r2SCAN+rVV10 run on triclinic Cl1 O4 Ta1 (P1) finished: calculated band gap = 2.76 eV
r²SCAN run on Cu3In3Se4Br4 (P-4) finished: calculated band gap = 0.65 eV
r²SCAN run on MgZnO2 (P3m1), +1% biaxial strain in the (0001) plane finished: calculated band gap = 2.29 eV; vs experiment: MgZnO2 (alloy, P63mc): band gap = 4.5 eV (film)
optB88-vdW run on Ti2Cl3Br3 (Pm) (remark: doubtful: so small a gap may close between the k-points) finished: calculated band gap = 0.06 eV
LDA run on tetragonal Cd1 Cu1 O2 (P4/mmm) finished: calculated band gap = 0.00 eV
HSEsol run on high-temperature Li3InBr6 finished: calculated band gap = 3.64 eV
GW (G₀W₀@r2SCAN) run on tetragonal Ba1 Li2 Se4 Sn1 (I-42m) finished: calculated band gap = 3.30 eV; vs experiment: band gap = 2.18 eV (tetragonal)
HSE run on LaBe2H7 (C2/m) finished: calculated band gap = 3.38 eV
r²SCAN run on rhombohedral K3 Mo1 O3 (R-3) finished: calculated band gap = 0.73 eV
r²SCAN run on tetragonal Cr1 Li2 N4 Si1 (I-4) finished: calculated band gap = 1.60 eV
HSE run on orthorhombic As2 Na2 Pd1 (Cmcm) finished: calculated band gap = 0.88 eV
HSE06+D3 run on orthorhombic Bi1 S3 Y1 (Pnma) finished: calculated band gap = 2.42 eV
HSE run on Be4Cl3F5 (P1) finished: calculated band gap = 7.70 eV
PBE0 run on orthorhombic ordered Sc0.5Al0.5YN2 (Cmmm) finished: calculated band gap = 2.16 eV
GLLB-SC run on β-Li3Sb, [110] axis strained uniaxially by -1.6% finished: calculated band gap = 1.55 eV; vs experiment: unstrained Li3Sb (β, Fm-3m): band gap = 1.25 eV
r²SCAN run on rhombohedral Cd3 Cs2 Sn2 (R-3m), ISPIN = 1 finished: calculated band gap = 0.93 eV
mBJ run on AlB3P4 (P-43m) finished: calculated band gap = 1.63 eV
PBE0@PBE run on tetragonal Al2 As2 Ga1 Sb1 (I-4m2) finished: calculated band gap = 2.35 eV
r²SCAN run on SrCuScTe2Se (Cmcm) finished: calculated band gap = 0.60 eV
r²SCAN run on trigonal Ca1 P2 Zn2 (P-3m1), [0001] axis strained uniaxially by -1% finished: calculated band gap = 1.08 eV
HSE run on triclinic Cl3 I4 P1 (P-1) finished: calculated band gap = 2.11 eV
HSE run on cubic Ba2 H6 Ru1 (Fm-3m) finished: calculated band gap = 3.20 eV
WC run on tetragonal rutile SnO2, [001] axis strained uniaxially by -1% finished: calculated band gap = 0.91 eV; vs experiment: unstrained SnO2 (rutile, P42/mnm): band gap = 3.7 eV (0 K)
HSE06@PBE run on monoclinic ordered Mg0.25Cd0.75Te (Cm) finished: calculated band gap = 1.84 eV
WC run on alpha-Sn, [110] axis strained uniaxially by -2.4% finished: calculated band gap = 0.00 eV; vs experiment: unstrained Sn (α (gray tin), Fd-3m): band gap = 0.0 eV (zero-gap)
DD-r2SCANH with spin-orbit coupling run on Cs2PdP2 (Cmcm) finished: calculated band gap = 1.78 eV
r²SCAN run on Re2Al3Ge (Amm2) finished: calculated band gap = 0.00 eV
HSE run on tetragonal Al1 Cd1 In1 Se4 (I-4) finished: calculated band gap = 2.40 eV
r2SCANh run on kesterite Cu2ZnSiTe4 finished: calculated band gap = 1.33 eV; vs experiment: Cu2ZnSiTe4 (tetragonal, I-42m): band gap = 1.47 eV
GW (G₀W₀@PBE) run on trigonal Ge3 S2 Se1 (P-3m1) (remark: doubtful: the gap is so narrow that the bands may be crossed or inverted) finished: calculated band gap = 0.13 eV
r²SCAN run on triclinic ordered Cs0.5K0.5MoS3 (P1) finished: calculated band gap = 1.57 eV
r2SCAN0 run on monoclinic Ga1 O4 P1 (Cc) finished: calculated band gap = 8.05 eV; vs experiment: Ga1 O4 P1 (P3121): band gap = 7.1 eV